Calculated properties

| formula | space group | system | lab value | method | remark | result |
|---|---|---|---|---|---|---|
| Ru2Nb | P63/mmc, #194 | - | - | DFT (r2SCAN) | - | mass density 10.94 g cm⁻³; mean nearest-neighbour distance 2.676 angstrom; unit cell dimension a 2.776 angstrom; cell length c 13.42 angstrom; ⟨d⟩ from the Nb site to its 12 NNs 2.796 angstrom |
| PdCo2Ta | P4/mmm, #123 | - | - | DFT (r2SCAN) | - | imaginary part of the interband dielectric function at 3 eV 29; imaginary part of the interband dielectric function at 5 eV 8.2 |
| Mg2PbHg2Te5 | R3m | - | - | hybrid DFT (HSE06) | - | calculated VBM–CBM gap 0.79 eV |
| Ca2GeS3 | Immm, #71 | n-type carriers | - | r2SCAN+SOC | - | thermoelectric power at 900 K and a carrier density of 1e+18 cm⁻³ -650 μV K⁻¹; thermoelectric power at 900 K and a carrier density of 1e+19 cm⁻³ -452 μV K⁻¹; thermoelectric power at 900 K and a carrier density of 1e+20 cm⁻³ -258 μV K⁻¹; thermoelectric power at 900 K and a carrier density of 1e+21 cm⁻³ -91 μV K⁻¹ |
| MoZnN2 | P-6m2, #187 | - | - | DFT (r2SCAN) | - | formation energy per atom -0.07 eV/atom |
| Sn3Hf2Sc4C3 | C2/c, #15 | - | - | DFT (r2SCAN) | - | atomic volume 17.9 Å3/atom |
| TbKS2 | R-3m, #166 | 600 K | - | r2SCAN+rVV10 | - | wavenumber below which modes carry 50% of the heat in a polycrystal with 100 nm grains 73 cm-1; wavenumber below which modes carry 90% of the heat in a polycrystal with 100 nm grains 132 cm-1 |
| CH3N3O2S | P-1, #2 | - | volume = 11.45 Å³/atom (120 K, diffraction) | SevenNet-0+D3(BJ) (machine-learned potential) | doubtful: it relaxed to a cell whose proportions differ from the given one's by over 8% | atomic volume 10.9 Å3/atom |